Simulation summary

Compound; Symmetry; System; Method; Remark; Formation energy from the elements [eV/atom]; experimental value
Hf3Rh2Al3; P-62m, No. 189; -; r²SCAN; -; -0.70; -
Ba2Au3Sn; Imm2, No. 44; -; r²SCAN; -; -0.76; -
V6AuAl; Pm-3, No. 200; -; r²SCAN; -; -0.16; -
Pd5CuAu4; P4/mmm; -; r²SCAN; -; -0.10; -
Er2Pt2In; P4/mbm, No. 127; -; SevenNet-0 (machine-learned potential); -; -1.14; -
MoNi2Ga; P4/mmm; -; LDA; -; -0.25; -
InGa3NSb3; P3m1; -; LDA; doubtful: it includes the strain energy of another functional's geometry; 0.16; -
Sr2AgAu4Ge3; P-4m2, No. 115; -; r²SCAN; -; -0.49; -
BaMoF7; P21/c; -; r²SCAN+U; -; -3.15; -
PtTi4S8; C2/m, No. 12; -; r²SCAN; -; -1.37; -
Cs2UOI5; I4mm, No. 107; -; r²SCAN+U; -; -1.70; -
RbLaTe2O8; C2/c; -; r²SCAN; -; -1.85; -
Hf2V2C3; R-3m, No. 166; -; r²SCAN; -; -0.73; -
Na2InVF8; Cmmm, No. 65; -; r²SCAN+U; -; -3.02; -
Pd4Al3Ga3; Pm, No. 6; Pm-ordered, unlike-pair fraction 50%; PBEsol; -; -0.67; -
Ca2AgO3; P-1, No. 2; -; r²SCAN; -; -2.20; -
Cu3AuZn2; C2/c, No. 15; -; r²SCAN; -; -0.04; -
YIn2GaN4; Pmm2, No. 25; -; PBEsol; -; -0.47; -
Mg4NiO5; Fdd2, No. 43; -; r²SCAN; -; -2.54; -
Hf2MoIn; P4/mmm, No. 123; -; MACE-MPA-0 (machine-learned potential); -; -0.22; -
MgTaB4; P6/mmm, No. 191; -; r²SCAN; -; -0.51; -
La2NiCu; Amm2, No. 38; -; r²SCAN; -; -0.20; -
CoIr; Pnma, No. 62; -; r²SCAN; -; 0.05; -
Sc7BCl12; R3, No. 146; -; r²SCAN; -; -2.14; -
Sc5Ga3; P6_3/mcm, No. 193; with r2SCAN cell and atomic positions; RPA; -; -0.56; formation enthalpy -475.2 kJ/mol (powder, 298 K, direct synthesis calorimetry)
Mn3Pd11; C2/m, No. 12; -; PBEsol; -; -0.14; -
TbZnPO; R-3m; -; r²SCAN; -; -2.11; -
TaNbCrMn; P4mm; -; r²SCAN; -; 0.03; -
PaP2S6; P4_2/m, No. 84; -; r²SCAN+rVV10; -; -0.85; -
MgO2; Pa-3; -; r²SCAN; -; -1.94; formation enthalpy -622 kJ/mol (298 K)
Rh2GaAl; Fm-3m, No. 225; -; r²SCAN; -; -0.94; -
HfFeMg4; F-43m, No. 216; -; r²SCAN; not the ground state; 0.46; -